Within r2SCAN meta-GGA, La₂YPt₄Ga₃ (space group P4̄m2, No. 115) is found to have an ε″ (interband, 3 eV) of 9.1 and an ε″ (interband, 5 eV) of 8.8.
Within r2SCAN meta-GGA, FeNi₄Pt (space group C2/m, No. 12) is found to have a mean atomic volume of 12 A^3/atom.
Cu₂NiSbS₄ (space group I4̄2m, No. 121) was studied in r2SCAN meta-GGA, where its ωp equals 1.70 eV, its √⟨v_F²⟩ equals 2.70 ×10⁵ m/s, its bulk resistivity × electron mean free path equals 49.2 ×10⁻¹⁶ Ω m², its plasma frequency along the direction where it is lowest equals 1.25 eV, its maximum plasma frequency equals 1.88 eV and its product of resistivity and electron mean free path along the most favourable axis equals 40.9 ×10⁻¹⁶ Ω m².
LiFe5O8 (space group P4332) was studied in r2SCAN+U, where its convex hull distance ΔE_hull equals 0.0 meV atom⁻¹ and its ρ equals 4.74 g/cm³. When it is measured, the density is 4.752 g/cm³ (inverse spinel).
Mg₃TiRh₄ (space group P4/mmm, No. 123) (uniaxially strained by +1.2% along [001]) was studied in DFT (PBEsol), where its density of electronic states g(E) within roughly 0.2 eV on either side of the Fermi level equals 0.385 states/eV per atom and its uniaxial stress (+ tensile, − compressive) equals 1.638 GPa.
Within r2SCAN+D3(BJ), C₃HClTe₃ (space group P2₁/c, No. 14) is found to have an average Te-site bond length (first coordination sphere) of 2.067 Å.
Ca₂CrNbO₆ (space group P2₁/c, No. 14) (start: r²SCAN) was studied in G₀W₀@r2SCAN, where its G₀W₀(r²SCAN) bandgap equals 3.00 eV, its minimum spin-conserving direct band gap (r2SCAN+G0W0) equals 3.16 eV, its exchange splitting of the conduction band minimum from G0W0 on top of r2SCAN equals 0.00 eV and its quasiparticle spin splitting of the VB edge in r²SCAN-based G_0W_0 equals 0.00 eV.
Within G₀W₀@r2SCAN, MoSeS (space group P-3m1) is found to have a fast impact-ionisation onset E_onset (electrons, G0W0) of 3.88 eV, a calculated G0W0 band gap used for the impact ionization rates of 1.21 eV, a fast impact ionisation onset E_onset for holes (G₀W₀) of 4.2 eV and a G_0W_0 lifetime τe at E − E_CBM = 15 eV of 0.49 fs. In experiments on MoSeS (P3m1), the optical gap is 1.78 eV (film, 1 layer, 0 K, photoluminescence of the neutral exciton).
Rh₆Ga₅Si (space group Immm, No. 71) was studied in r2SCAN meta-GGA, where its EFG tensor eigenvalue Vzz for Si equals -0.87 ×10²¹ V/m² and its asymmetry parameter η of the Si EFG tensor equals 0.15.
Tl₂DyBiSe₄ (space group P2/m, No. 10) was studied in r2SCAN+rVV10 (remark: 4f levels left out), where its convex hull distance ΔE_hull equals 3 meV atom⁻¹, its ρ equals 7.84 g/cm³ and its DFT+SOC formation energy equals -0.992 eV atom⁻¹.
RhNiCu₅ (space group Cm, No. 8) was studied in HSE06 hybrid DFT, where its density of electronic states g(E) within roughly 0.2 eV on either side of the Fermi level equals 0.274 states/eV per atom, its DOS spin polarization near EF equals 7.32 % and its maximum atom-resolved spin moment equals 0.708 μB.
Within r2SCAN+U, CuMnRhO₆ (space group C2/c, No. 15) is found to have an O 2p orbital occupancy per atom of 4.8 and an occupied O 2p band centre relative to the VBM of -3.33 eV.
Within N12, Al₃N₂P (space group I4̄m2, No. 119) (remark: without LO-TO splitting) is found to have a top zone-centre optical mode of 660 cm⁻¹.
Within r2SCAN meta-GGA, Al6PAs2Sb3 (space group P3m1) is found to have a CBM effective mass of 0.24 m₀.
Within r2SCAN meta-GGA, Ge (space group P4₃2₁2, No. 96) is found to have a wavenumber of the highest-lying longitudinal polar phonon of 274 cm⁻¹. In the lab, Ge (Fd-3m) shows a zone-centre LO phonon of 301 cm⁻¹ (300 K).
Within r2SCAN meta-GGA, HfPd₆Au₅ (space group Cmmm, No. 65) is found to have an ε″ (interband, 3 eV) of 14 and an ε″ (interband, 5 eV) of 6.0.